Simulation summary

In experiments on UOs2 (Fd-3m), the density is 19.42 g/cm³ (MgCu2 type (C15), 297 K, X-ray powder diffraction). Within r2SCAN, UOs2 [Fd-3m] is found to have a density of 19.30 g/cm^3, an E_coh of 7.37 eV atom⁻¹ and a total density of states (TDOS) at EF of 1.27 per eV per atom. As measured, SiC (F-43m) at ambient pressure has a volume of 10.35 Å³/atom (diffraction). Within MEAM (force field), 3C-silicon carbide [F-43m] (pressurized to 4 GPa) is found to have an atomic volume of 10.2 A^3/atom. In the lab, Ba3Al2N4 (Pnna) shows a density of 5.457 g/cm³ (orthorhombic, single crystal, calculated from lattice parameters). Within r2SCAN, Ba3Al2N4 [Pnna] is found to have a density of 5.44 g/cm^3, an E_hull (compound itself excluded from the hull) of -54 meV per atom and an E_coh of 4.73 eV atom⁻¹. Sc2Ti2IrB5 [Cmcm] was studied in r2SCAN, where its enthalpy of formation equals -0.99 eV atom⁻¹.